First-principles data

Task: estimate the r2SCANh result for cubic CaTiO3 (space group Pm-3m).
Answer: average volume per atom 11.3 Å3/atom
In experiments on CaTiO3 (Pnma), the volume is 11.18 Å³/atom (diffraction).

Q: What does DFT (HSE06) give for rhombohedral cadmium chromium fluoride (CdCrF₆) (space group No. 148)?
A: The HSE06 starting-point band gap for G0W0 is 3.16 eV.

Q: What does optB88-vdW give for As on the S site (site 2 of 3) in trigonal Sn₂S₃Te (space group No. 156) (1 in 12)?
A: The substitution energy E_sub is 1.28 eV.

Q: What does DFT-r2SCAN give for tetragonal Ba₂TeCl₃ (space group No. 139)?
A: The E_form is -2.53 eV atom⁻¹.

Q: What does PBE linear response, Monte Carlo give for tetragonal Fe₅Al₄ intermetallic (space group No. 139) (transition: Curie)?
A: The Curie temperature from linear response is 661 K.

Task: estimate the r2SCAN+rVV10 result for LiSrBi (space group F-43m).
Answer: average volume per atom 35.1 Å3/atom

Q: What does DFT-r2SCAN give for cubic Li₂TbTl intermetallic (space group No. 225) (temperature: 300, doping: 20) (remark: 4f levels left out)?
A: The transport effective mass of electrons for n = 10²⁰ cm⁻³ at 300 K is 0.37 m0, the n-type Fermi surface complexity factor Nv*K* at 10²⁰ cm⁻³ and 300 K is 9.5, the inertial (conductivity) effective mass at 300 K with 10²⁰ holes/cm³ is 0.39 m0 and the Fermi surface complexity factor at 300 K for a hole concentration of 10²⁰ cm⁻³ is 2.9.

Q: What does r2SCANh give for trigonal Sr₆N₃H₂Br (space group No. 164)?
A: The average volume per atom is 21.3 Å3/atom.

Q: What does r2SCAN+rVV10 give for trigonal SO₃ (space group No. 144)?
A: The elastic shear modulus is 10 GPa and the elastic modulus (E) is 26 GPa.

Q: What does PBE+D3(BJ) give for beta-Sn (space group I41/amd) (+2% biaxial strain in the (001) plane, other dimensions held)?
A: The DOS near EF (about ±0.2 eV) is 0.501 states/eV per atom, the average Fermi velocity is 12.44 10⁵ m/s and the average of the two in-plane principal stresses (tension taken as positive) is 2.519 GPa.

Task: estimate the DFT-PBE result for TiIrAl (space group I4mm).
Answer: DOS near EF (about ±0.2 eV) 0.879 states/eV per atom and average Fermi velocity 2.313 10⁵ m/s

Task: estimate the DFT-r2SCAN result for AlB2-type TiB2 (space group P6/mmm) (-4.5% biaxial strain in the (0001) plane, other dimensions held).
Answer: theoretical energy band gap 0.00 eV
Experimentally, unstrained TiB2 (P6/mmm) has a band gap of 0 eV (a metal, no gap).

Q: What does DFT-r2SCAN give for orthorhombic lithium manganese copper phosphide (Li₂Mn₃CuP₃) (space group No. 59)?
A: The calculated density is 3.98 g/cc, the energy relative to the most stable decomposition products is 7 meV atom⁻¹ and the cohesive energy per atom is 3.62 eV atom⁻¹.

Q: What does DFT-PBEsol give for Ca2ZnN2 (space group I4/mmm)?
A: The bulk modulus B is 88 GPa.

Q: What does DFT-PBE give for rhombohedral zirconium niobium molybdenum boride (ZrNbMoB₆) (space group No. 166)?
A: The E_form is -0.72 eV atom⁻¹.

Q: What does linear response in PBEsol give for Ba5Tl2In3Sn (space group P-6m2)?
A: The total EPC strength is 0.47.

Q: What does r2SCAN+rVV10 give for tetragonal NaBSe₂ (space group No. 82)?
A: The calculated density is 3.82 g/cc and the cohesive energy per atom is 3.79 eV atom⁻¹.

Q: What does r2SCAN+D4 give for tetragonal TeO₂ (space group No. 113)?
A: The frequency of the lowest Γ-point optical mode is 94 cm-1, the highest zone-centre vibrational frequency including the LO shift is 812 cm-1 and the minimum eigenvalue of the static dielectric tensor is 3.77.

Q: What does DFT-r2SCAN give for AgInGeSe4 (space group I-4) (remark: without LO-TO splitting)?
A: The highest optical phonon frequency at Γ is 273 cm-1.

Q: What does DFT (LDA) give for an atomically thin sheet of monoclinic tantalum tin sulfide (TaSnS₄) (space group No. 10) (1 layer)?
A: The cleavage energy is 0.34 J/m^2.

Q: What does DFT-HSE06 give for tetragonal lithium aluminum bromide (LiAlBr₄) (space group No. 82)?
A: The theoretical Eg^dir is 5.97 eV.

Q: What does HSE06+D3 give for monoclinic Hf₂SeS₅ (space group No. 6)?
A: The theoretical energy band gap is 1.54 eV.

Q: What does DFT-PBE give for monoclinic cesium lutetium bromide (Cs₃LuBr₆) (space group No. 14)?
A: The theoretical energy band gap is 4.38 eV.

Task: estimate the r2SCAN+rVV10 result for NbReO6 (space group I4).
Answer: average volume per atom 13.6 Å3/atom